Al2AgTi in #119; DFT (r2SCAN); calculated band gap: 0.0 eV
AlSiTe3 in R-3; HSE06+D3; calculated band gap: 1.7 eV
Mn4OSe3 in #160; DFT (r2SCAN); calculated band gap: 1.3 eV
BeK3F5 in #140; hybrid DFT (HSE06); calculated band gap: 8.6 eV
β-lithium antimonide; GW (G₀W₀@PBE); calculated band gap: 1.4 eV [measured: band gap = 1.25 eV (β)]
zinc-blende ZnSe, at 0.5 GPa; DFT-PBE; calculated band gap: 1.2 eV [measured: ZnSe (F-43m) at ambient pressure: band gap = 2.58 eV (298 K, direct)]
CuMgGe in #129; r2SCAN+rVV10; calculated band gap: 0.0 eV
tetragonal barium peroxide; TASK; calculated band gap: 3.9 eV
sodium yttrium sulfide in #166, at 0.5 GPa; hybrid DFT (HSE06); calculated band gap: 3.2 eV [measured: NaYS2 (R-3m): optical gap = 4.01 eV (at room temperature, from photoluminescence excitation spectra, on an Eu-doped single crystal)]
B2 ZrRu in Pm-3m; PBE+SOC; calculated band gap: 0.0 eV
BiSbTe3 in R3m; r2SCAN+rVV10; calculated band gap: 0.5 eV
ordered Cd0.5Zn0.5SiAs2 in #82; hybrid DFT (HSE06); calculated band gap: 1.7 eV
Zn2(NH3)H(BH4)2(NH2) in P1; DFT-PBE; calculated band gap: 4.3 eV
ThCaCs2O4 in #10; hybrid DFT (HSE06); calculated band gap: 3.6 eV
Cu6RhIr in #187; DFT (r2SCAN); calculated band gap: 0.0 eV
fcc iridium; SCAN; calculated band gap: 0.0 eV [measured: band gap = 0 eV (fcc, a metal, no gap)]
KNiPS4 in I4/mcm; hybrid DFT (HSE06); calculated band gap: 2.8 eV
BaTeO2 in #12; HSEsol; calculated band gap: 1.6 eV
Ga2AlSb3 in P3m1; rSCAN; calculated band gap: 0.6 eV
corundum-type gallium oxide; hybrid DFT (HSE06); calculated band gap: 4.6 eV [measured: band gap = 5.1 eV (α, corundum)]
Cs2Ge2Cl3Br3 in Cm; GW (G₀W₀@PBE); calculated band gap: 1.5 eV
Al3PS3 in R-3m; r2SCAN+rVV10; calculated band gap: 1.7 eV
Bi2SrO6 in #162; r2SCAN+U; calculated band gap: 1.8 eV [measured: optical gap = 2.0 eV (diffuse reflectance)]
Y3AsS2 in #71; DFT (r2SCAN); calculated band gap: 0.0 eV
AgPtTa3W3 in #47, -1.5% biaxial strain in the (001) plane; DFT-PBEsol; calculated band gap: 0.0 eV
PdICl in #14; hybrid DFT (HSE06); calculated band gap: 1.9 eV
cadmium cyanamide in #166; DFT (LDA); calculated band gap: 2.2 eV
layered lithium niobite, at 16 GPa; HSE06@PBE; calculated band gap: 2.5 eV
half-Heusler NbCoSb in F-43m; DFT (LDA); calculated band gap: 0.0 eV
Nb2Ba3O8 in #15; hybrid DFT (HSE06); calculated band gap: 6.2 eV
Cu2Ba3Rb2Sb2S10 in #12; hybrid DFT (HSE06); calculated band gap: 2.3 eV
ordered Ta2.5Nb0.5Mn3C in #109; DFT (r2SCAN); calculated band gap: 0.0 eV